[PBE0@PBE] beta-cristobalite SiO₂ [I4̄2d], +2% uniaxial strain along [001]: computed energy gap = 8.34 eV [observed: unstrained SiO2 (amorphous, fused silica): band gap 9.0 eV (298 K)]
[rSCAN] zinc-blende AlSb, at 0.5 GPa: computed energy gap = 1.48 eV [observed: AlSb (F-43m) at ambient pressure: band gap 1.68 eV (27 K)]
[PBE] CaAl₂Se₄ [I4̄]: computed energy gap = 3.00 eV
[HSE06] Ga₃AlO₆ [R3]: computed energy gap = 5.30 eV [observed: Al0.5Ga1.5O3 (alloy, monoclinic beta, C2/m): band gap 5.15 eV (film, XPS energy loss onset)]